Computed values

* PbZr$_2$O$_2$ (I4/mmm): DFT-r2SCAN volume 16.3 Å³ per atom
* AlB3Sb2As2 (Cm): PET-OMAD-S (machine-learned potential) volume 17.8 Å³ per atom
* Ba$_2$H$_3$F (Pmc2$_1$): DFT-r2SCAN volume 17.9 Å³ per atom
* FeRh$_2$In (P4/mmm), uniaxial strain ∥ [100]: -4.5%: MACE-MPA-0 (machine-learned potential) volume 15.1 Å³ per atom
* Ir$_2$Zn$_3$ (P$\bar{3}$m1): DFT-r2SCAN volume 15.6 Å³ per atom
* BaSr$_2$S$_3$ (P$\bar{3}$m1): DFT-r2SCAN volume 29.4 Å³ per atom
* MnSb$_2$O$_6$ (manganese(II) antimonate) (P$\bar{3}$1m): N12 volume 11.9 Å³ per atom; vs experiment: volume 12.16 Å³/atom (298 K, diffraction)
* BaSrCu$_2$S$_2$F$_2$ (P4mm): DFT-r2SCAN volume 17.9 Å³ per atom
* Nb$_5$Se$_4$ (I4/m): MACE-MPA-0 (machine-learned potential) volume 19.0 Å³ per atom
* D019 WCo$_3$, ε$_{biax}$ = -2% in the (0001) plane: PET-OMat-S (machine-learned potential) volume 11.2 Å³ per atom; vs experiment: unstrained WCo3 (P63/mmc): volume 11.69 Å³/atom (diffraction)
* β-PbO2 (P42/mnm): r2SCAN+U+rVV10 volume 13.9 Å³ per atom; vs experiment: volume 13.87 Å³/atom (diffraction)
* rhombohedral dibismuth triselenide, uniaxial strain ∥ [11$\bar{2}$0]: +2.4%: DFT (LDA) volume 27.5 Å³ per atom; vs experiment: unstrained Bi2Se3 (R-3m): volume 28.38 Å³/atom (diffraction)